[r2SCAN+U] CaSc2VO6 (space group P1, no. 1): vibrational entropy S_vib at T = 50 K = 6 J/(mol K), vibrational entropy S_vib at T = 100 K = 32 J/(mol K), vibrational entropy S_vib at T = 200 K = 105 J/(mol K), vibrational entropy S_vib at T = 298 K = 174 J/(mol K), vibrational entropy S_vib at T = 600 K = 324 J/(mol K), vibrational entropy S_vib at T = 1000 K = 446 J/(mol K)
[r2SCAN+U] VO2 (space group Pnma): vibrational entropy S_vib at T = 50 K = 3.0 J/(mol K), vibrational entropy S_vib at T = 100 K = 11.7 J/(mol K), vibrational entropy S_vib at T = 200 K = 32.4 J/(mol K), vibrational entropy S_vib at T = 298 K = 51.3 J/(mol K), vibrational entropy S_vib at T = 600 K = 94.2 J/(mol K), vibrational entropy S_vib at T = 1000 K = 130.2 J/(mol K) [observed: V2O4 (P21/c): standard entropy 102.93 J/(mol K) (298.15 K)]
[DFT-r2SCAN] Ba3SrSn2 (space group Ibam): vibrational entropy S_vib at T = 50 K = 77.4 J/(mol K), vibrational entropy S_vib at T = 100 K = 160.8 J/(mol K), vibrational entropy S_vib at T = 200 K = 258.6 J/(mol K), vibrational entropy S_vib at T = 298 K = 316.8 J/(mol K), vibrational entropy S_vib at T = 600 K = 421.2 J/(mol K), vibrational entropy S_vib at T = 1000 K = 497.4 J/(mol K)
[r2SCAN+rVV10] NaCeSe2 (space group R-3m, no. 166): vibrational entropy S_vib at T = 50 K = 19.2 J/(mol K), vibrational entropy S_vib at T = 100 K = 60.4 J/(mol K), vibrational entropy S_vib at T = 200 K = 120.0 J/(mol K), vibrational entropy S_vib at T = 298 K = 157.6 J/(mol K), vibrational entropy S_vib at T = 600 K = 226.4 J/(mol K), vibrational entropy S_vib at T = 1000 K = 277.2 J/(mol K)
[DFT-r2SCAN] LiAsF6 (space group R-3, no. 148): vibrational entropy S_vib at T = 50 K = 15.2 J/(mol K), vibrational entropy S_vib at T = 100 K = 47.2 J/(mol K), vibrational entropy S_vib at T = 200 K = 112.0 J/(mol K), vibrational entropy S_vib at T = 298 K = 168.0 J/(mol K), vibrational entropy S_vib at T = 600 K = 288.0 J/(mol K), vibrational entropy S_vib at T = 1000 K = 384.8 J/(mol K) [observed: standard entropy 173.4 J/(mol K) (298.15 K, adiabatic calorimetry)]
[DFT-r2SCAN] AgCuAs2O6 (space group C2/c, no. 15): vibrational entropy S_vib at T = 50 K = 41 J/(mol K), vibrational entropy S_vib at T = 100 K = 97 J/(mol K), vibrational entropy S_vib at T = 200 K = 191 J/(mol K), vibrational entropy S_vib at T = 298 K = 262 J/(mol K), vibrational entropy S_vib at T = 600 K = 411 J/(mol K), vibrational entropy S_vib at T = 1000 K = 532 J/(mol K)
[DFT-r2SCAN] InGa7As8 (space group F-43m): vibrational entropy S_vib at T = 50 K = 59 J/(mol K), vibrational entropy S_vib at T = 100 K = 179 J/(mol K), vibrational entropy S_vib at T = 200 K = 386 J/(mol K), vibrational entropy S_vib at T = 298 K = 530 J/(mol K), vibrational entropy S_vib at T = 600 K = 798 J/(mol K), vibrational entropy S_vib at T = 1000 K = 1000 J/(mol K)
[DFT-r2SCAN] alpha-LiAlH4: vibrational entropy S_vib at T = 50 K = 4.8 J/(mol K), vibrational entropy S_vib at T = 100 K = 18.6 J/(mol K), vibrational entropy S_vib at T = 200 K = 48.6 J/(mol K), vibrational entropy S_vib at T = 298 K = 75.0 J/(mol K), vibrational entropy S_vib at T = 600 K = 140.4 J/(mol K), vibrational entropy S_vib at T = 1000 K = 202.2 J/(mol K) [observed: standard entropy 78.72 J/(mol K) (298.15 K, evaluated compilation)]